Simulation summary

With r2SCAN+rVV10, we obtain for Be2Sn2AsP3 (C2) a calculated Eg (direct) of 1.19 eV. Calculations on Np3AgTl2S8 (Cm) with DFT-HSE06 yield a calculated Eg (direct) of 0.65 eV. Calculations on HfC2N4 (C2/c) with DFT-HSE06 yield a calculated Eg (direct) of 3.84 eV. With DFT-HSE06, we obtain for As2TeS2 (P21) a calculated Eg (direct) of 2.11 eV. Calculations on RhCl4F6 (P21/c) with r2SCAN+rVV10 yield a calculated Eg (direct) of 0.23 eV. Calculations on W2Ag2O7 (C2/m) with DFT-r2SCAN yield a calculated Eg (direct) of 2.30 eV and a calculated Eg^SOC of 2.07 eV. Calculations on BiRbGeS4 (P21/c) (on the r2SCAN+rVV10 structure) with r2SCANh yield a calculated Eg (direct) of 2.76 eV. Calculations on PuRb2As2O6 (P-3m1) with r2SCAN+U yield a calculated Eg (direct) of 1.68 eV and a calculated Eg^SOC of 1.58 eV. With DFT-HSE06, we obtain for C8H12O4 (P-1) a calculated Eg (direct) of 5.05 eV and a calculated Eg^SOC of 5.00 eV. Calculations on C10H10Cl2N2 (P-1) with r2SCAN+rVV10 yield a calculated Eg (direct) of 3.80 eV. Calculations on K2PbHfTe4 (P2/m) with r2SCAN+rVV10 yield a calculated Eg (direct) of 0.65 eV and a calculated Eg^SOC of 0.42 eV. With B3LYP, we obtain for KAg2SbS4 (I-42m) (on the r2SCAN+rVV10 structure) a calculated Eg (direct) of 2.43 eV. Calculations on KBC3F5 (P21/c) with DFT-HSE06 yield a calculated Eg (direct) of 5.30 eV and a calculated Eg^SOC of 5.19 eV. Calculations on Cr3Al2CoS8 (R3m) with DFT-r2SCAN yield a calculated Eg (direct) of 0.75 eV. Calculations on NaAlGe2P4 (I-4) with DFT-HSE06 yield a calculated Eg (direct) of 1.60 eV and a mass density of 3.04 g cm⁻³. With DFT-HSE06, we obtain for Ac3TmP2N6 (P-3m1) (remark: 4f levels left out) a calculated Eg (direct) of 2.20 eV, a calculated Eg^SOC of 1.97 eV and a calculated lowest direct energy gap with spin–orbit effects of 2.18 eV. With DFT-HSE06, we obtain for Cu2ZnSiTe2Se2 (C2) a calculated Eg (direct) of 1.47 eV and a calculated Eg^SOC of 1.33 eV. With DFT-HSE06, we obtain for SrCaO4 (P2/c) a calculated Eg (direct) of 5.32 eV. Calculations on layered perovskite Ta2SrK2O7 with DFT-r2SCAN yield a calculated Eg (direct) of 3.06 eV and a calculated Eg^SOC of 2.60 eV. Experiment gives it an optical gap of 3.8 eV (roughly, at an unstated temperature, by diffuse reflectance, on a powder). Calculations on NiN2O6 (Pmn21) with DFT-HSE06 yield a calculated Eg (direct) of 4.71 eV. With DFT-HSE06, we obtain for CdNa3K3Cl8 (R-3m) a calculated Eg (direct) of 5.59 eV and a calculated Eg^SOC of 5.57 eV. Calculations on orthorhombic AgSCN with DFT-HSE06 yield a calculated Eg (direct) of 3.55 eV and a calculated Eg^SOC of 3.52 eV. Measurements on AgSCN (C2/c) find a band gap of 3.4 eV (powder, nanostructure, diffuse reflectance). With DFT-HSE06, we obtain for RbAgFe2Br8 (P-3) a calculated Eg (direct) of 2.45 eV. With DFT-HSE06, we obtain for C4H6ON2S2 (P-1) a calculated Eg (direct) of 3.74 eV and a calculated Eg^SOC of 3.74 eV. Calculations on CrAl3O6 (Pc) with DFT-HSE06 yield a calculated Eg (direct) of 5.30 eV. With DFT-HSE06, we obtain for Pu2NiO8 (C2/m) a calculated Eg (direct) of 2.48 eV. Calculations on cubic SnO2 (Pa-3) with DFT-r2SCAN yield a calculated Eg (direct) of 1.68 eV and a calculated Eg^SOC of 1.60 eV. In the lab, SnO2 (P42/mnm) shows a band gap of 3.6 eV (bulk). In the lab, SnO2 (tetragonal, P42/mnm) shows a band gap of 3.6 eV. With DFT-HSE06, we obtain for GaAgS2 (P3m1) a calculated Eg (direct) of 2.10 eV. When GaAgS2 (I-42d) is measured, the band gap is 2.7 eV (77 K, photoluminescence excitation). With DFT-HSE06, we obtain for C12H9Cl5FeN3P3 (P21/m) a calculated Eg (direct) of 3.69 eV and a calculated Eg^SOC of 3.67 eV. With DFT-HSE06, we obtain for TiInBa2S5 (Cmc21) a calculated Eg (direct) of 2.41 eV. Calculations on K2S2O7 (C2/c) with DFT-HSE06 yield a calculated Eg (direct) of 7.54 eV. With DFT-HSE06, we obtain for Bi2OSe2 (P4/nmm) a calculated Eg (direct) of 1.16 eV and a calculated Eg^SOC of 0.51 eV.